As measured, unstrained WSe2 (P63/mmc) has a highest zone-centre phonon of 310 cm⁻¹ (resonant Raman scattering). Calculations on 2H-WSe2 (P63/mmc) (+2.25% biaxial strain in the (0001) plane) with GFN1-xTB (tight binding) (remark: without LO-TO splitting) yield a highest Γ-point phonon frequency of 302 1/cm. Calculations on ScSnTe (#129) (+1% (001) biaxial strain, out-of-plane dimension fixed) with r2SCAN (remark: without LO-TO splitting) yield a highest Γ-point phonon frequency of 182 1/cm. With HSE06, we obtain for AgTi3 (#223) (-3% equibiaxial strain in (001)) (remark: without LO-TO splitting) a highest Γ-point phonon frequency of 327 1/cm. Calculations on PbCaF4 (I41/amd) with r2SCAN (remark: without LO-TO splitting) yield a highest Γ-point phonon frequency of 362 1/cm. With PBE0, we obtain for O5SW2 (#99) (+1.5% equibiaxial strain in (110)) (remark: without LO-TO splitting) a highest Γ-point phonon frequency of 1079 1/cm. With r2SCAN, we obtain for BaLaO6ScZr (#12) (remark: without LO-TO splitting) a highest Γ-point phonon frequency of 752 1/cm. With r2SCAN, we obtain for BiP5 (P21/m) (remark: has imaginary modes; without LO-TO splitting) a highest Γ-point phonon frequency of 471 1/cm. In experiments on Al2O3 (corundum, R-3c) at ambient pressure, the highest zone-centre phonon is 751 cm⁻¹ (ceramic, Raman backscattering). Calculations on theta-alumina (#12) (6 GPa) with PBEsol (remark: without LO-TO splitting) yield a highest Γ-point phonon frequency of 844 1/cm. With r2SCAN, we obtain for orthorhombic cobalt diantimonide (remark: has imaginary modes; without LO-TO splitting) a highest Γ-point phonon frequency of 251 1/cm. With PBEsol, we obtain for CsMgZn3Bi3 (Pmm2) (remark: without LO-TO splitting) a highest Γ-point phonon frequency of 232 1/cm. Calculations on BBiS4Sr (#12) (+1.2% equibiaxial strain in (100)) with r2SCAN (remark: without LO-TO splitting) yield a highest Γ-point phonon frequency of 897 1/cm. Calculations on In3Ga4As7 (R3m) with PBEsol (remark: without LO-TO splitting) yield a highest Γ-point phonon frequency of 263 1/cm. Calculations on Nb4Si4TaTi (#83) (-0.5% equibiaxial strain in (001)) with HSE06 (remark: without LO-TO splitting) yield a highest Γ-point phonon frequency of 499 1/cm. Calculations on InGaCl4 (Pnma) with r2SCAN+rVV10 (remark: has imaginary modes; without LO-TO splitting) yield a highest Γ-point phonon frequency of 390 1/cm. With PET-OMat-S (machine-learned potential), we obtain for AgCu3In (P-1) (remark: without LO-TO splitting) a highest Γ-point phonon frequency of 263 1/cm. Calculations on H6LuRh (#166) with SevenNet-0 (machine-learned potential) (remark: without LO-TO splitting) yield a highest Γ-point phonon frequency of 1881 1/cm. Calculations on Y6IrS12 (R-3) with MACE-MPA-0 (machine-learned potential) (remark: without LO-TO splitting) yield a highest Γ-point phonon frequency of 307 1/cm. Calculations on HgPb2S2Se (#15) with r2SCAN (remark: without LO-TO splitting) yield a highest Γ-point phonon frequency of 246 1/cm. With r2SCAN, we obtain for Hf2Pd2GaBi (I-42d) (remark: without LO-TO splitting) a highest Γ-point phonon frequency of 200 1/cm. Calculations on LaS2Tl (#166) with optB88-vdW (remark: without LO-TO splitting) yield a highest Γ-point phonon frequency of 240 1/cm. With r2SCAN, we obtain for As2PbSn (#122) (remark: doubtful: it relaxed to a cell whose proportions differ from the given one's by over 8%; without LO-TO splitting) a highest Γ-point phonon frequency of 223 1/cm. With SevenNet-0 (machine-learned potential), we obtain for Cu3Mo (#225) (remark: without LO-TO splitting) a highest Γ-point phonon frequency of 207 1/cm. With r2SCAN, we obtain for Al2Bi2Ga2O9 (#55) (remark: without LO-TO splitting) a highest Γ-point phonon frequency of 929 1/cm. Calculations on CdRh2Zn (Fm-3m) with PET-OMAD-S (machine-learned potential) (remark: without LO-TO splitting) yield a highest Γ-point phonon frequency of 217 1/cm. With PET-OMAD-S (machine-learned potential), we obtain for Ag2CaS2 (#141) (remark: without LO-TO splitting) a highest Γ-point phonon frequency of 346 1/cm. With r2SCAN, we obtain for Au2InTi (#225) (remark: has imaginary modes; without LO-TO splitting) a highest Γ-point phonon frequency of 149 1/cm. Calculations on Co2FeRuSc2Zr2 (#107) (+2.4% (001) biaxial strain, out-of-plane dimension fixed) with r2SCAN (remark: without LO-TO splitting) yield a highest Γ-point phonon frequency of 300 1/cm. With HSE06, we obtain for Hf2Si (I4/mcm) (-1% uniaxial strain along [110]) (remark: without LO-TO splitting) a highest Γ-point phonon frequency of 355 1/cm. With BEEF-vdW, we obtain for IrLiTe2 (#164) (under +6.75% shear between [11-20] and [1-100]) (remark: doubtful: the differences between the cells may be largely numerical noise or rounding; without LO-TO splitting) a highest Γ-point phonon frequency of 317 1/cm. Calculations on AsCd4I2Sb (#82) with r2SCAN (remark: without LO-TO splitting) yield a highest Γ-point phonon frequency of 232 1/cm. With HSE06, we obtain for ordered In0.5Ga0.5P0.5As0.5 (#160) (-1.5% equibiaxial strain in (0001)) (remark: without LO-TO splitting) a highest Γ-point phonon frequency of 367 1/cm. Calculations on chalcopyrite cadmium silicon phosphide with optB86b-vdW (remark: without LO-TO splitting) yield a highest Γ-point phonon frequency of 467 1/cm.